Simulation summary

Q: What does r2SCAN+U give for tetragonal BaSrVO₄ (space group I4mm)?
A: The maximum magnetic moment on an individual atom is 0.77 μB and the net magnetization is 0.00 T.

Q: What does r²SCAN give for Co3CrO5(OH)3 (space group Pm)?
A: The maximum magnetic moment on an individual atom is 1.88 μB, the net magnetization is 0.00 T and the energy by which FM order is favored over the best competing order is -6 meV per magnetic atom.

Q: What does r2SCAN+rVV10 give for hexagonal Sr₂Pt₂I (space group P6₃/mmc) (remark: the magnetic order is undecided)?
A: The maximum magnetic moment on an individual atom is 0.20 μB, the net magnetization is 0.03 T, the abs((N_↑ − N_↓)/(N_↑ + N_↓)) at EF is 12 % and the energy by which FM order is favored over the best competing order is 0.0 meV per magnetic atom.

Task: estimate the r2SCAN+rVV10 result for trigonal Cu₃MoCl₆ (space group P31m).
Answer: maximum magnetic moment on an individual atom 1.67 μB, net magnetization 0.00 T and energy by which FM order is favored over the best competing order -109 meV per magnetic atom

Task: estimate the r2SCAN+rVV10 result for cubic KMnCl₃.
Answer: maximum magnetic moment on an individual atom 4.35 μB, net magnetization 0.00 T and energy by which FM order is favored over the best competing order -83 meV per magnetic atom
Experimentally, KMnCl3 (α, Pnma) has an ordered moment of 4.6 μB (for Mn).

Task: estimate the r²SCAN result for FeAuSe2 (space group Pna21).
Answer: maximum magnetic moment on an individual atom 3.44 μB, net magnetization 0.00 T and energy by which FM order is favored over the best competing order -463 meV per magnetic atom

Task: estimate the r2SCAN+rVV10 result for EuSiF6 (space group R-3m) (remark: the magnetic order is undecided).
Answer: maximum magnetic moment on an individual atom 6.86 μB, net magnetization 0.89 T and energy by which FM order is favored over the best competing order 0.0 meV per magnetic atom

Q: What does r2SCAN+rVV10 give for monoclinic Ag₅Fe₃In₂S₁₀ (space group Pm)?
A: The maximum magnetic moment on an individual atom is 3.44 μB, the net magnetization is 0.00 T and the energy by which FM order is favored over the best competing order is -402 meV per magnetic atom.

Task: estimate the r2SCAN+U result for monoclinic BiMnO₃ (space group P2₁/c).
Answer: maximum magnetic moment on an individual atom 3.43 μB, net magnetization 0.76 T and energy by which FM order is favored over the best competing order 28 meV per magnetic atom
Measurements on BiMnO3 (monoclinic distorted perovskite, C2/c) find a saturation moment per atom of 0.784 μB (magnetization). Measurements on BiMnO3 (monoclinic perovskite, C2) find an ordered moment of 3.2 μB (for Mn, 20 K, neutron powder diffraction).

Q: What does r²SCAN give for cubic MnBe₄Al (space group F4̄3m)?
A: The maximum magnetic moment on an individual atom is 2.87 μB, the net magnetization is 0.00 T, the abs((N_↑ − N_↓)/(N_↑ + N_↓)) at EF is 0.0 % and the energy by which FM order is favored over the best competing order is -159 meV per magnetic atom.

Task: estimate the r²SCAN result for tetragonal SrMn₂Si₂ (space group I4/mmm).
Answer: maximum magnetic moment on an individual atom 3.65 μB, net magnetization 0.00 T, abs((N_↑ − N_↓)/(N_↑ + N_↓)) at EF 0.0 % and energy by which FM order is favored over the best competing order -200 meV per magnetic atom

Q: What does r2SCAN+U give for Sm2MnFeO6 (space group P21/c) (remark: 4f moments left out)?
A: The maximum magnetic moment on an individual atom is 3.90 μB, the net magnetization is 0.00 T and the energy by which FM order is favored over the best competing order is -78 meV per magnetic atom.

Task: estimate the r2SCAN+rVV10 result for NiMn2VO6 (space group P1).
Answer: maximum magnetic moment on an individual atom 3.74 μB, net magnetization 0.60 T and energy by which FM order is favored over the best competing order -51.5 meV per magnetic atom

Q: What does r2SCAN+rVV10 give for hexagonal CsRbNi₂I₆ (space group P6₃/mmc)?
A: The maximum magnetic moment on an individual atom is 1.35 μB, the net magnetization is 0.00 T and the energy by which FM order is favored over the best competing order is -144 meV per magnetic atom.

Q: What does r2SCAN+rVV10 give for rhombohedral MgNiS₂ (space group R3̄m)?
A: The maximum magnetic moment on an individual atom is 1.45 μB, the net magnetization is 0.00 T and the energy by which FM order is favored over the best competing order is -24 meV per magnetic atom.

Task: estimate the r²SCAN result for Mn6FeIr3 (space group I41md).
Answer: maximum magnetic moment on an individual atom 3.76 μB, net magnetization 0.00 T, abs((N_↑ − N_↓)/(N_↑ + N_↓)) at EF 0.0 % and energy by which FM order is favored over the best competing order -330 meV per magnetic atom

Task: estimate the r²SCAN result for A-site-ordered perovskite LaCu₃V₄O₁₂.
Answer: maximum magnetic moment on an individual atom 0.87 μB, net magnetization 0.12 T and abs((N_↑ − N_↓)/(N_↑ + N_↓)) at EF 100 %

Q: What does r²SCAN give for tetragonal Lu₂ScIn (space group P4/mmm)?
A: The maximum magnetic moment on an individual atom is 0.68 μB, the net magnetization is 0.00 T, the abs((N_↑ − N_↓)/(N_↑ + N_↓)) at EF is 0.0 % and the energy by which FM order is favored over the best competing order is -12 meV per magnetic atom.

Q: What does r2SCAN+rVV10 give for MnTiSe4 (space group P2/m) (remark: the magnetic order is undecided)?
A: The maximum magnetic moment on an individual atom is 3.25 μB, the net magnetization is 0.27 T, the abs((N_↑ − N_↓)/(N_↑ + N_↓)) at EF is 76 % and the energy by which FM order is favored over the best competing order is 2 meV per magnetic atom.

Task: estimate the PBE result for trigonal NiGa₂S₄ (space group P3̄m1).
Answer: maximum magnetic moment on an individual atom 1.16 μB, net magnetization 0.00 T and energy by which FM order is favored over the best competing order -75 meV per magnetic atom

Task: estimate the r²SCAN result for orthorhombic RbAg₂F₅ (space group Cmmm).
Answer: maximum magnetic moment on an individual atom 0.39 μB, net magnetization 0.00 T and energy by which FM order is favored over the best competing order -48 meV per magnetic atom

Task: estimate the r2SCAN+U result for monoclinic FeV₂O₆ (space group C2/c).
Answer: maximum magnetic moment on an individual atom 3.44 μB, net magnetization 0.00 T and energy by which FM order is favored over the best competing order -1 meV per magnetic atom

Task: estimate the r2SCAN+U result for orthorhombic BiCrO₃ (space group Pna2₁).
Answer: maximum magnetic moment on an individual atom 2.41 μB, net magnetization 0.00 T and energy by which FM order is favored over the best competing order -25 meV per magnetic atom
Measurements on BiCrO3 (C2/c) find a saturation moment per atom of 0.01 μB (in a saturating field, approximate weak net moment of antiferromagnet, below 120 K). Measurements on BiCrO3 (C2/c) find an ordered moment of 2.55 μB (for Cr, by neutron diffraction).

Task: estimate the r²SCAN result for rhombohedral MgMn₂Cr₂Se₆ (space group R3̄).
Answer: maximum magnetic moment on an individual atom 4.32 μB, net magnetization 0.00 T and energy by which FM order is favored over the best competing order -5 meV per magnetic atom

Task: estimate the r²SCAN result for cubic Li₂MgSb (space group F4̄3m) (remark: the magnetic order is undecided).
Answer: maximum magnetic moment on an individual atom 0.17 μB, net magnetization 0.10 T and abs((N_↑ − N_↓)/(N_↑ + N_↓)) at EF 28 %

Q: What does r2SCAN+U give for orthorhombic KNiCoF₆ (space group Pmmm)?
A: The maximum magnetic moment on an individual atom is 3.11 μB, the net magnetization is 0.00 T and the energy by which FM order is favored over the best competing order is -136 meV per magnetic atom.

Task: estimate the r2SCAN+D4 result for trigonal Nb₃Br₈ (space group P3m1).
Answer: maximum magnetic moment on an individual atom 0.19 μB, net magnetization 0.00 T and energy by which FM order is favored over the best competing order -2 meV per magnetic atom

Q: What does r2SCAN+rVV10 give for orthorhombic K₂NbP₂ (space group Ibam) (remark: the magnetic order is undecided)?
A: The maximum magnetic moment on an individual atom is 0.56 μB, the net magnetization is 0.00 T and the energy by which FM order is favored over the best competing order is -1 meV per magnetic atom.

Task: estimate the r²SCAN result for Nb4CrGe3 (space group I4/mcm).
Answer: maximum magnetic moment on an individual atom 2.80 μB, net magnetization 0.00 T, abs((N_↑ − N_↓)/(N_↑ + N_↓)) at EF 0.0 % and energy by which FM order is favored over the best competing order -420 meV per magnetic atom

Task: estimate the PBE result for rhombohedral Ca₂Be(N₃)N₂ (space group R3̄m).
Answer: maximum magnetic moment on an individual atom 0.26 μB, net magnetization 0.09 T, abs((N_↑ − N_↓)/(N_↑ + N_↓)) at EF 100 % and energy by which FM order is favored over the best competing order 0.0 meV per magnetic atom

Task: estimate the r2SCAN+rVV10 result for rhombohedral TlCuF₆ (space group R3̄).
Answer: maximum magnetic moment on an individual atom 1.22 μB, net magnetization 0.00 T and energy by which FM order is favored over the best competing order -4 meV per magnetic atom

Task: estimate the r²SCAN result for UBe14C8 (space group P-3m1) (remark: the magnetic order is undecided).
Answer: maximum magnetic moment on an individual atom 0.07 μB, net magnetization 0.01 T, abs((N_↑ − N_↓)/(N_↑ + N_↓)) at EF 33 % and energy by which FM order is favored over the best competing order 1 meV per magnetic atom